crystal; space group; case; functional; result; expt.
C₈H₈O₂; P1̄, #2; -; r2SCAN+rVV10; "shear modulus 6.5 GPa; Young's modulus 17.0 GPa; Poisson ratio 0.30; density 1.42 g/cm³; hydrostatic bulk modulus 11.5 GPa; universal anisotropy index 11"; -
Ga2S3; R-3m; -; r2SCAN+rVV10; "shear modulus 26.8 GPa; Young's modulus 67.7 GPa; Poisson ratio 0.26; density 4.15 g/cm³; hydrostatic bulk modulus 35.1 GPa; universal anisotropy index 3.1"; "Ga2S3 (Cc): bulk modulus = 49 GPa (powder, high-pressure X-ray diffraction data of Lai et al.); Ga2S3 (α): density = 3.65 g/cm³"
AlAuMoTi; Pmmm, #47; -; r²SCAN; "shear modulus 73.9 GPa; Young's modulus 195 GPa; Poisson ratio 0.32; density 9.81 g/cm³; hydrostatic bulk modulus 179 GPa; universal anisotropy index 0.89"; -
TaW; Cm; -; r²SCAN; "shear modulus 84.6 GPa; Young's modulus 228 GPa; Poisson ratio 0.35; density 18 g/cm³; hydrostatic bulk modulus 254 GPa; universal anisotropy index 0.10"; -
TiHfCa₂P₄; P2/m, #10; -; r²SCAN; "shear modulus 58.5 GPa; Young's modulus 143 GPa; Poisson ratio 0.23; density 4.43 g/cm³; hydrostatic bulk modulus 87.6 GPa; universal anisotropy index 0.64"; -
RhSi₃P₃; P2₁, #4; -; r²SCAN; "shear modulus 91.9 GPa; Young's modulus 224 GPa; Poisson ratio 0.22; density 4.00 g/cm³; hydrostatic bulk modulus 132 GPa; universal anisotropy index 0.31"; -
Al₃PdRu₂; Cmmm, #65; -; r²SCAN; "shear modulus 122 GPa; Young's modulus 305 GPa; Poisson ratio 0.25; density 8.02 g/cm³; hydrostatic bulk modulus 207 GPa; universal anisotropy index 0.01"; -
GaCo₄Se₈; F4̄3m, #216; -; r²SCAN; "shear modulus 18.1 GPa; Young's modulus 50.1 GPa; Poisson ratio 0.38; density 6.13 g/cm³; hydrostatic bulk modulus 71.1 GPa; universal anisotropy index 0.14"; -
YLF (lithium yttrium tetrafluoride); -; -; r²SCAN; "shear modulus 33.8 GPa; Young's modulus 89.9 GPa; Poisson ratio 0.33; density 4.00 g/cm³; hydrostatic bulk modulus 86.2 GPa; universal anisotropy index 0.99"; shear modulus = 35 GPa (Voigt average of ultrasonic elastic constants), Young's modulus = 75 GPa, Poisson's ratio = 0.32, density = 3.99 g/cm³ (scheelite), bulk modulus = 81 GPa
CaGa2Al; Pnma; -; r²SCAN; "shear modulus 41.2 GPa; Young's modulus 100 GPa; Poisson ratio 0.22; density 4.07 g/cm³; hydrostatic bulk modulus 59.4 GPa; universal anisotropy index 0.27"; -
Mg(H2PO4)2·2H2O; P21/c; -; r2SCAN+rVV10; "shear modulus 29.7 GPa; Young's modulus 74.7 GPa; Poisson ratio 0.26; density 2.31 g/cm³; hydrostatic bulk modulus 47.8 GPa; universal anisotropy index 0.65"; -
Pd₂LiSb; Fm3̄m, #225; -; r2SCAN+rVV10; "shear modulus 33 GPa; Young's modulus 91 GPa"; -
Ta3Nb3B4; Amm2; -; r²SCAN; "shear modulus 188 GPa; Young's modulus 455 GPa; Poisson ratio 0.21; density 11.4 g/cm³; hydrostatic bulk modulus 259 GPa; universal anisotropy index 0.05"; -
Ti2Sn2WMoO14; P-1; -; r2SCAN+rVV10; "shear modulus 50 GPa; Young's modulus 130 GPa"; -
LiGeSi₃As₄; Cm, #8; -; r2SCAN+rVV10; "shear modulus 19 GPa; Young's modulus 46 GPa"; -
Tl2LaSbS4; P1; no spin; r2SCAN+rVV10; "shear modulus 14.3 GPa; Young's modulus 37.3 GPa"; -
Ni4Ga3Ge; R3; -; r²SCAN; "shear modulus 75 GPa; Young's modulus 196 GPa"; -
La2YP3; I4/mmm; -; r2SCAN+rVV10; "shear modulus 52.2 GPa; Young's modulus 129 GPa; Poisson ratio 0.23; density 4.87 g/cm³; hydrostatic bulk modulus 80.9 GPa; universal anisotropy index 0.56"; -
RhRuCaC₂; I4̄m2, #119; -; r²SCAN; "shear modulus 43.7 GPa; Young's modulus 117 GPa; Poisson ratio 0.34; density 6.34 g/cm³; hydrostatic bulk modulus 112 GPa; universal anisotropy index 19"; -
IrAuSe₄; P2/m, #10; -; r²SCAN; "shear modulus 38.0 GPa; Young's modulus 92.4 GPa; Poisson ratio 0.21; density 8.82 g/cm³; hydrostatic bulk modulus 49.0 GPa; universal anisotropy index 1.0"; -
ZnCoTi; Cmcm, #63; -; r²SCAN; "shear modulus 67.7 GPa; Young's modulus 175 GPa; Poisson ratio 0.29; density 7.16 g/cm³; hydrostatic bulk modulus 142 GPa; universal anisotropy index 0.60"; -
NaAuSn; Pnma; -; r²SCAN; "shear modulus 19.0 GPa; Young's modulus 50.8 GPa; Poisson ratio 0.33; density 8.03 g/cm³; hydrostatic bulk modulus 48.4 GPa; universal anisotropy index 0.64"; -
SmB3O6; C2/c; -; r²SCAN; "shear modulus 54.9 GPa; Young's modulus 145 GPa; Poisson ratio 0.32; density 4.68 g/cm³; hydrostatic bulk modulus 128 GPa; universal anisotropy index 5.7"; -
SrPd2Zn; R-3m; -; r²SCAN; "shear modulus 35.7 GPa; Young's modulus 94.5 GPa; Poisson ratio 0.32; density 7.90 g/cm³; hydrostatic bulk modulus 88.9 GPa; universal anisotropy index 0.34"; -
AgAlS2; P3m1; -; r2SCAN+rVV10; "shear modulus 33 GPa; Young's modulus 89 GPa"; -
Ni₂Sr₃O₅; Immm, #71; -; r2SCAN+U; "shear modulus 76.1 GPa; Young's modulus 189 GPa; Poisson ratio 0.24; density 5.64 g/cm³; hydrostatic bulk modulus 120 GPa; universal anisotropy index 0.37"; -
SnCrAgSe₂S₂; Imm2, #44; -; r²SCAN; "shear modulus 27.0 GPa; Young's modulus 71.7 GPa; Poisson ratio 0.33; density 5.34 g/cm³; hydrostatic bulk modulus 70.0 GPa; universal anisotropy index 0.64"; -
PtRhSb; Pnma, #62; -; r²SCAN; "shear modulus 37 GPa; Young's modulus 104 GPa"; -
Ga₂PtLa; Cmcm, #63; -; r²SCAN; "shear modulus 34.9 GPa; Young's modulus 93.8 GPa; Poisson ratio 0.34; density 9.23 g/cm³; hydrostatic bulk modulus 99.8 GPa; universal anisotropy index 0.77"; -
Sn₂CuS₄; Fd3̄m, #227; -; r²SCAN; "shear modulus 23.6 GPa; Young's modulus 64.0 GPa; Poisson ratio 0.36; density 4.80 g/cm³; hydrostatic bulk modulus 74.4 GPa; universal anisotropy index 0.67"; -
TiTa2C3; Immm; -; r²SCAN; "shear modulus 230 GPa; Young's modulus 556 GPa"; -
AuCr₂C; P6₃/mmc, #194; -; r²SCAN; "shear modulus 46 GPa; Young's modulus 124 GPa"; -